First-principles data

We ran r²SCAN on BiAcBa2O6 in Fm-3m, cubic and found that its average volume per atom is 18.1 Å^3/atom.

When HfSiC2 in R3m, rhombohedral (ε_biax = +2.4% in the (0001) plane) is calculated with GGA-PBEsol, the average volume per atom is 13.4 Å^3/atom.

We ran HSE06 on CsKCl2O8 in I-4m2, tetragonal and found that its average volume per atom is 17.9 Å^3/atom.

We ran GGA-PBEsol on zircon-type YAsO4 in I41/amd and found that its average volume per atom is 13.2 Å^3/atom. When it is measured, the volume is 12.40 Å³/atom (diffraction).